formula & space group & case & theory & remark & result & experiment \\
\hline
C1 N1 Sc2 & R-3m & - & r2SCAN & the magnetic order is undecided & magnetization M 0.11 μB/atom & - \\
potassium lanthanum ruthenium silicide KLaRuSi & P4/nmm & - & r²SCAN+rVV10 & - & density ρ 3.81 g cm⁻³; E$_{hull}$ (compound itself excluded from the hull) 68 meV atom⁻¹; cohesive energy 4.73 eV atom⁻¹; density of states at the Fermi level 0.59 per eV per atom & - \\
cesium nickel oxide CsNiO$_{2}$ & C2/m & double counting: following, kelvin: 600 & PBEsol+DMFT at 600 K, paramagnetic & - & energy gap from paramagnetic DMFT 1.5 eV; largest long-lived local moment along one axis in paramagnetic DMFT 1.1 μB; largest equal-time local moment along one axis in DMFT 1.35 μB & - \\
intermetallic CrFeZnAl & P4mm & - & SCAN & doubtful: it includes the strain energy of another functional's geometry & E$_{f}$ -0.07 eV atom⁻¹ & - \\
As1 Ba1 F1 Mn1 & P4/nmm & - & r2SCAN & - & density ρ 5.44 g cm⁻³; E$_{hull}$ (compound itself excluded from the hull) -36 meV atom⁻¹; cohesive energy 4.48 eV atom⁻¹ & - \\
LiCaSb & F-43m & - & r²SCAN+rVV10 & - & static dielectric constant κ 9.9 & - \\
tetragonal HfH$_{2}$ & - & - & r2SCAN & - & cell volume per atom 8.6 Å³/atom & volume 8.79 Å³/atom (diffraction) \\
1T-SnS$_{2}$ & - & (0001)-plane biaxial strain: -1% & PBE+D3 & - & computed direct gap E$_{g}$,dir 1.858 eV & unstrained SnS2 (CdI2 type, P-3m1): smallest direct gap 2.88 eV (single crystal, forbidden direct transitions, optical absorption) \\
ordered W$_{0.5}$Mo$_{0.5}$S$_{1.75}$Te$_{0.25}$ & P3m1 & neutral W vacancy (site 1 of 2), 36-atom supercell & r²SCAN+D3(BJ) & - & mean radial shift ⟨Δr⟩ of the defect's first neighbours (negative if inward) 0.027 Å; displacement d$_{max}$ of the most displaced host atom 0.323 Å & - \\
intermetallic ScAg$_{2}$Al & Fm-3m & - & LDA & - & E$_{f}$ -0.41 eV atom⁻¹ & - \\
N2 Se1 Zr2 & P6$_{3}$/mmc & - & r²SCAN, with polar phonons by Feynman's polaron & - & large-polaron mass m$_{pol}$ (electrons) 0.473 mₑ & - \\
Ga & Cmce & at 10 GPa & PBEsol & - & volume strain ε$_{V}$ -11.47 % & - \\
strontium lanthanum iron oxide Sr$_{2}$LaFe$_{3}$O$_{9}$ & P-3m1 & - & r²SCAN+U & the magnetic order is undecided & maximum local magnetic moment 3.71 μB; spontaneous magnetization 0.00 T & Sr2LaFe3O9 (P-3c1): ordered moment 3.28 μB (for Fe, 5 K, neutron powder diffraction) \\
WMo2VTe8 & Pm & - & LDA (VWN) & - & N(E) within ~0.4 eV of E$_{F}$ 0.367 states/eV per atom & - \\
PaRuGa2 & Cmcm & - & r2SCAN & - & minimum plasma energy ħω_p over all directions 2.78 eV; highest Drude plasma frequency along any direction 3.61 eV; rms Fermi velocity 3.26 10⁵ m/s; ρλ figure of merit 16.1 10⁻¹⁶ Ω m²; ρλ along the best axis 13.1 10⁻¹⁶ Ω m²; (ρλ)_max (worst axis) 20.8 10⁻¹⁶ Ω m² & - \\
hafnium titanium niobium nitride HfTi$_{2}$NbN$_{4}$ & P-6m2 & - & r2SCAN & - & N(E) within ~0.2 eV of E$_{F}$ 0.414 states/eV per atom; G$_{VRH}$ 160.1 GPa; isotropic Young's modulus in the Voigt–Reuss–Hill (VRH) scheme 405.9 GPa; elastic modulus C$_{11}$ 560.7 GPa; elastic modulus C$_{12}$ 163.8 GPa; elastic modulus C$_{13}$ 138.8 GPa & - \\